Computed values

[r²SCAN with HSE06 band edges] largely disordered Mg3Ba on amorphous Al2O3 (remark: a learned potential made the glass; doubtful): hole barrier = 5.221 eV
[r²SCAN+rVV10] InBiTe (space group Pnma), neutral vacancy on the Te sublattice, Te-rich growth conditions: defect formation energy = 2.24 eV
[DFT (PBEsol)] NaIn3P2S2 (space group P-4m2): energy of formation = -0.52 eV per atom
[DFT (PBEsol)] LuLiTe2 (space group R-3m): mean electron mass = 0.35 electron masses
[r²SCAN+U] GaMnGeO5 (space group Pnnm) (remark: without LO-TO splitting): top optical phonon = 907 cm⁻¹
[DFT (r2SCAN)] MoZrO4 (space group P2/c), (111) slab: surface energy = 1.17 J/m²
[optB88-vdW] 1T-PtS2 (space group P-3m1): lowest optical phonon at the zone centre (negative if imaginary) = 286.4 cm⁻¹
[DFT (r2SCAN)] orthorhombic W3Sc2O12: elastic constant (C11) = 51.5 GPa, elastic constant (C12) = 6.5 GPa, elastic constant (C13) = 2.1 GPa, elastic constant (C22) = 95.5 GPa, elastic constant (C23) = 45.9 GPa, elastic constant (C33) = 92.7 GPa
[r²SCAN+rVV10] CdCa2Cs3Cl9 (space group P-3m1): volume = 30.0 Å³ per atom
[DFT (r2SCAN)] Sc4CoGe8 (space group Pmm2): volume = 17.7 Å³ per atom
[r²SCAN+U+rVV10] Cu3Mg(OH)6Cl2 (space group P-3m1): mean spins with what they induce (Cu) = 1 μB
[DFT (r2SCAN)] TaK7As4 (space group Pmn21): volume = 32.5 Å³ per atom [measured: volume = 32.23 Å³/atom (diffraction)]